## AlSbO4 (aluminum antimonate) (space group I41md, No. 109)
r2SCAN+rVV10 results
net magnetic moment: 0.00 μB per atom

## beta-Mg3As2 (space group P-3m1)
HSE results
calculated band gap: 1.53 eV
observed: Mg3As2 (cubic, Ia-3): band gap 2.6 eV

## LiLa2RuO6 (space group R-3, No. 148)
r2SCAN+rVV10 results
density: 6.72 g/cm³
cohesive energy: 6.15 eV/atom

## CoPtPdAg (space group Pmmm, No. 47)
EAM (force field) results
bulk modulus: 206 GPa

## w-boron nitride (space group P63mc, No. 186), at 7.5 GPa
WC results
hole mass (harmonic mean over directions): 0.697 m_e

## In2TeSe2 (space group Cc, No. 9)
r2SCAN+rVV10 results
net magnetic moment: 0.00 μB per atom

## HfVMoC2 (space group R3m, No. 160)
GGA-PBEsol results
elastic constant C33: 454.7 GPa
elastic constant C44: 119.3 GPa
Drude plasma energy (mean over directions): 3.849 eV
Drude plasma energy (in the basal plane): 3.915 eV
Drude plasma energy (along c): 3.712 eV
resistivity times mean free path, ρλ (mean over directions): 16.89 10⁻¹⁶ Ω m²

## WO3 (tungsten(VI) oxide) (space group P6mm, No. 183)
r2SCAN+D4 results
volume: 15.1 Å³ per atom
observed: WO3 (P21/c): volume 13.24 Å³/atom (diffraction)